First-principles data

Calculations on ordered In₀.₈Al₀.₂As (R3m, No. 160) with GW (G0W0 from r²SCAN) yield a computed minimum direct energy gap of 0.799 eV. With B3LYP, we obtain for Al2NP (Pmc21) (-3% uniaxial strain along [010]) a computed minimum direct energy gap of 2.334 eV. Calculations on PbZnS₂ (P3m1, No. 156) with PBEsol yield a computed minimum direct energy gap of 1.425 eV. With DD-PBE0, we obtain for BeGeN2 (I-42d) a computed minimum direct energy gap of 4.773 eV. Experiment gives BeGeN2 (Pmc21) a band gap of 4.9 eV (powder, diffuse reflectance). Calculations on TlCu₃O₂ (P2, No. 3) with optB88-vdW yield a computed minimum direct energy gap of 0.260 eV. With evGW@r²SCAN, we obtain for Mg2NCl (P63/mmc) a computed minimum direct energy gap of 4.557 eV. With PBE0@PBE, we obtain for BeO (beryllium monoxide) (P4₂/mnm, No. 136) a computed minimum direct energy gap of 9.821 eV. In experiments on BeO (P63mc), the band gap is 10.59 eV (ground-state structure, not zinc-blende; at Γ). With B3LYP, we obtain for YAlCl₆ (C2, No. 5) (biaxial ε_∥ = -1%, (001) plane) a computed minimum direct energy gap of 6.333 eV.